DFT results

Q: What does r²SCAN+rVV10 give for cubic TiC(100) on chalcopyrite-type CuPN2(101)?
A: The minimum distance across the interface d_min is 1.43 angstrom and the interface dipole is -0.345 eV.

Q: What does r²SCAN give for Pt6Co5V [#71]?
A: The V-3d N(E_F) per eV per V atom is 0.74, the Co-3d N(E_F) per eV per Co atom is 0.54 and the Pt-5d N(E_F) per eV per Pt atom is 0.21.

Task: estimate the r²SCAN result for CrBON [#26] (evaluated at temperature T = 300 K).
Answer: median heat-carrier MFP 24 nm, median group velocity of heat-carrying phonons 4.4 km s⁻¹ and median lifetime of heat-carrying phonons 5.3 ps

Task: estimate the r²SCAN+rVV10 with HSE06 band edges result for a Cl-site vacancy (V_Cl) in C15H10Cl2O [#2] (2i, frac. coords. 0.07 0.94 0.11, atomic μ fixed by the host's decomposition phases) (remark: further charges may be stable).
Answer: charge-state +1 formation energy (E_F at the VB maximum) 2.31 eV and charge-state 0 formation energy (E_F at the VB maximum) 2.12 eV

Q: What does r²SCAN+rVV10 give for interstitial Ni in CuGeAsTe [R3m] (remark: with one Cu atom pushed out of its site)?
A: The ΔV_rel(Ni_i) is 8.5 Å³.

Q: What does r²SCAN give for full-Heusler MnPd2Sb?
A: The g(E_F) is 0.32 per eV per atom.

Q: What does r²SCAN give for NpIn2SbO8 [#65]?
A: The E_hull is 37 meV atom⁻¹, the atomization energy per atom is 5.05 eV atom⁻¹, the crystallographic density D_x is 7.63 g cm⁻³ and the formation energy E_f calculated with spin–orbit coupling (SOC) is -2.184 eV atom⁻¹.

Task: estimate the PET-OMAD-S (machine-learned potential) result for TaP (tantalum phosphide) [#225].
Answer: incompressibility 195 GPa
In experiments on TaP (I41md), the bulk modulus is 225 GPa (synchrotron XRD in a diamond anvil cell).

Q: What does r²SCAN+rVV10 with HSE06 band edges give for Ba-site Sr (Sr_Ba) in NaCl-type barium telluride (at the allowed chemical potentials that minimize its formation energy)?
A: The charge-state +2 formation energy (E_F at the VB maximum) is 1.00 eV and the charge-state 0 formation energy (E_F at the VB maximum) is 0.01 eV.

Task: estimate the r²SCAN+rVV10 result for P63/mmc Co(0001) on Fd-3m NdMg2(100).
Answer: work of separation 2.75 J/m², minimum distance across the interface d_min 2.50 angstrom and contact potential difference (CPD) 2.12 eV

Q: What does r²SCAN give for CuAg8Zn2 [C2/m]?
A: The Bader partial charge averaged over Cu sites is 0.12 e, the Bader partial charge averaged over Ag sites is -0.09 e and the Bader partial charge averaged over Zn sites is 0.31 e.

Q: What does HSE06 give for the (11-20) surface of ScAu2AgGa2 [P-3m1] (4.4 Å film)?
A: The electron work function is 4.34 eV.

Task: estimate the r²SCAN result for AlLi5Cl8 [#65].
Answer: E_form -1.99 eV atom⁻¹

Q: What does r²SCAN+rVV10 give for Sc2SbS [#166]?
A: The area-averaged γ of the equilibrium crystal shape (ECS) is 0.67 J/m², the surface area fraction of the dominant form on the equilibrium crystal shape is 100 %, the flatness of the equilibrium crystal shape is 1, the elongation of the Wulff polyhedron is 1.03 and the E_form (5 nm NP) is -1.451 eV atom⁻¹.

Task: estimate the HSE06+SOC result for Ge4SeS3 [P-1].
Answer: S (undoped, highest-σ direction, 900 K) -431 uV/K, Seebeck coefficient S of the undoped material at 900 K along the axis of second-highest conductivity -578 uV/K and intrinsic Seebeck coefficient along the least conductive principal axis at 900 K -205 uV/K

Q: What does r²SCANh give for PtSe2Br6 [P-1]?
A: The theoretical lowest direct bandgap is 1.978 eV.